Within DFT (PBEsol), ZrSi₆CGe₆ (R3m) is found to have a cell volume per atom of 20.0 Å³/atom.
Within DFT (r2SCAN), ZnPt₂TiSr (I-4m2) is found to have a cell volume per atom of 20.1 Å³/atom.
MgY3C (Pm-3m) (+2% uniaxial strain along [110]) was studied in DFT (r2SCAN), where its cell volume per atom equals 25.1 Å³/atom.
Within MACE-MPA-0 (machine-learned potential), CuNiZr₄ (I422) is found to have a cell volume per atom of 19.0 Å³/atom.
B2 AlCo (Pm-3m) (ε_biax = +1% in the (111) plane) was studied in MS-PBEl, where its cell volume per atom equals 11.5 Å³/atom.
Within r2SCAN+rVV10, MgCa₃Se₄ (P4/mmm) is found to have a cell volume per atom of 24.5 Å³/atom.
ZrSe2 (P21/m) was studied in GFN1-xTB (tight binding) (remark: doubtful: it relaxed to a cell whose proportions differ from the given one's by over 8%), where its cell volume per atom equals 23.2 Å³/atom.
Within SevenNet-0+D3(BJ) (machine-learned potential), alpha-CF₄ (under an applied pressure of 6 GPa) is found to have a cell volume per atom of 10.4 Å³/atom. Experiment gives CF4 (C2/c) at ambient pressure a volume of 13.28 Å³/atom (diffraction).
ordered Cs₀.₅Rb₀.₅CaSb (P4mm) was studied in optB88-vdW, where its cell volume per atom equals 42.1 Å³/atom.
Mg₂BiSbO₆ (R3) was studied in DFT (r2SCAN), where its cell volume per atom equals 11.9 Å³/atom.
Within r2SCAN+U, Mn₃Li₂Si₂O₈ (P1) is found to have a cell volume per atom of 12.4 Å³/atom.
Sc4Cu3In (R-3m) was studied in DFT (r2SCAN), where its cell volume per atom equals 18.3 Å³/atom.
Ti4CrMoPt2 (P4/mmm) was studied in PET-OMat-S (machine-learned potential), where its cell volume per atom equals 15.3 Å³/atom.
Er₂Ba₃P₄S₁₆ (Pbcn) was studied in B3LYP, where its cell volume per atom equals 26.9 Å³/atom. When it is measured, the volume is 24.56 Å³/atom (293 K, diffraction).
Within DFT (r2SCAN), NiCo₂Nb₂TiSi₃ (P3m1) is found to have a cell volume per atom of 14.5 Å³/atom.
Within revPBE, rhombohedral CsGeBr₃ (R3m) (remark: it relaxed far from the starting structure) is found to have a cell volume per atom of 48.6 Å³/atom.
HfZrCN (P4/mmm) was studied in DFT (PBEsol), where its cell volume per atom equals 12.0 Å³/atom.
LiNaTeO₄ (I-4) (+0.8% [110] uniaxial strain) was studied in PBEsol+D3(BJ), where its cell volume per atom equals 15.5 Å³/atom.
Ag₃PbZn₄InAs₆O₂₄ (C2) was studied in DFT (r2SCAN), where its cell volume per atom equals 12.7 Å³/atom.
RhErB₄ (Pbam) was studied in DFT (r2SCAN), where its cell volume per atom equals 10.0 Å³/atom.
Within DFT (r2SCAN), Co₉YLa₂ (R-3m) is found to have a cell volume per atom of 15.4 Å³/atom.
Within DFT (r2SCAN), ordered Al₀.₇₅In₀.₂₅P₀.₂₅As₀.₇₅ (Cm) is found to have a cell volume per atom of 18.8 Å³/atom.
Within r2SCAN+rVV10, Sn₂Sr₄Se₉ (Pbam) is found to have a cell volume per atom of 27.7 Å³/atom. Experiment gives it a volume of 27.64 Å³/atom (293 K, diffraction).
Within DFT (r2SCAN), IrNaCs₃O₆ (R-3c) is found to have a cell volume per atom of 19.6 Å³/atom.
ordered In₀.₂₅Ga₀.₇₅Ni (R-3m) (+4.5% [11-20] uniaxial strain) was studied in DFT (r2SCAN), where its cell volume per atom equals 13.0 Å³/atom.
Within r2SCAN+rVV10, hawleyite (CdS) is found to have a cell volume per atom of 25.0 Å³/atom. Experiment gives it a volume of 24.81 Å³/atom (diffraction).
Within WC, CuWS4 (P2/c) (remark: doubtful: it relaxed to a cell whose proportions differ from the given one's by over 8%) is found to have a cell volume per atom of 17.0 Å³/atom.
Within DFT (r2SCAN), Ga₄Pd₃Sr₂Si (P-4m2) is found to have a cell volume per atom of 19.8 Å³/atom.
SrIrAs2 (R-3m) was studied in DFT (r2SCAN), where its cell volume per atom equals 21.1 Å³/atom.
Ag3HfCl8 (C222) was studied in r2SCAN+rVV10, where its cell volume per atom equals 24.8 Å³/atom.
NbWSSe3 (P3m1) (-0.8% biaxial strain in the (0001) plane) was studied in rVV10, where its cell volume per atom equals 21.1 Å³/atom.
AlAs (ε_biax = +0.75% in the (110) plane) was studied in rSCAN, where its cell volume per atom equals 23.1 Å³/atom. As measured, unstrained AlAs (F-43m) has a volume of 22.67 Å³/atom (diffraction).